Calculated properties

## wurtzite AlSb in P63mc
r²SCAN+rVV10 results
atomic volume: 29.2 Å^3/atom
lab value: AlSb (F-43m): volume 28.86 Å³/atom (diffraction)

## rock-salt tantalum(IV) carbide, +1% biaxial strain in the (001) plane
GGA-PBEsol results
atomic volume: 11.1 Å^3/atom
lab value: unstrained TaC (Fm-3m): volume 11.04 Å³/atom (diffraction)

## ZrNiH in Cmcm
r²SCAN results
atomic volume: 11.5 Å^3/atom
lab value: volume 11.76 Å³/atom (diffraction)

## chalcopyrite copper indium selenide
r²SCAN+rVV10 results
atomic volume: 24.2 Å^3/atom
lab value: volume 24.30 Å³/atom (293 K, diffraction)

## ScNiH3 in Cmcm
r²SCAN results
atomic volume: 7.8 Å^3/atom

## L12 ScPt3 in Pm-3m
LDA results
atomic volume: 15.0 Å^3/atom
lab value: volume 15.50 Å³/atom (diffraction)

## RbCu3I4 in P2
r²SCAN+rVV10 results
atomic volume: 32.9 Å^3/atom

## TaTiMo in P3m1
optB88-vdW results
atomic volume: 16.8 Å^3/atom